Nb3O7Cl (Pnma); DFT-r2SCAN; calculated direct band gap: 2.52 eV
rhombohedral Bi (R-3m), at 4 GPa; DFT-PBEsol; minimum optical phonon frequency ω_min at the Γ point (imaginary modes negative): 56.77 cm^-1
Nb2OsSb7 (I4/mmm); DFT-r2SCAN; E_form: -0.1 eV atom⁻¹
FeNiP (P-62m), double counting: fixed, kelvin: 600; PBEsol+DMFT at 600 K with a fixed double counting, paramagnetic; band gap of the paramagnetic state from DMFT: 0.0 eV; DMFT quasiparticle mass enhancement m*/mb: 3.0; DMFT-calculated electronic heat capacity coefficient per f.u.: 36.7 mJ/(mol K²); maximum persistent local magnetic moment along one axis in the paramagnetic state (DMFT): 1.3 μB; maximum DMFT instantaneous local moment √⟨m_z²⟩: 2.07 μB
Zr4IrCu (I422); DFT-PBEsol; logarithmically averaged phonon energy ħω_log: 12.3 meV; London penetration depth λL in the clean limit: 91 nm; intrinsic coherence length ξ0: 28 nm; superconducting gap variation over the Fermi surface: 28 %; λ⟨ω²⟩: 174 meV²
Al4SbAs3 (P-43m); PET-OMat-S (machine-learned potential); atomic volume: 25 Å³/atom
α-WB (I41/amd); DFT-PBE; density ρ: 15.42 g cm⁻³; E_coh: 7.69 eV atom⁻¹; electronic density of states at the Fermi level N(EF): 0.30 per eV per atom [measured: density = 16 g/cm³ (δ, tetragonal), cohesive energy = 7.73 eV per atom (tetragonal, atomization energy from thermochemical data at 298 K)]
SrZn2Sb2 (P-3m1); revTPSS (remark: doubtful); near-Fermi-level density of states (DOS, window half-width ≈ 0.2 eV): 0.034 states/eV per atom
Sc3Ir10Ga7 (C2/m); DFT-r2SCAN; atomic volume: 15 Å³/atom
BiIrBr6 (R3); r²SCAN, averaged at 300 K; direction-averaged hole mass: 5.69 m_e
cubic double perovskite Ba2MgWO6; DFT-PBEsol (remark: without LO-TO splitting); highest Γ-point phonon frequency: 809 cm^-1 [measured: highest zone-centre phonon = 813 cm⁻¹ (powder, Raman)]
TiAg3 (P4/mmm); DFT-r2SCAN; density ρ: 9.021 g cm⁻³; avg. NN distance rNN: 2.851 Å; cell length a: 2.851 Å; length of lattice vector c: 8.413 Å; mean distance between the silver site and the 12 closest atoms: 2.896 Å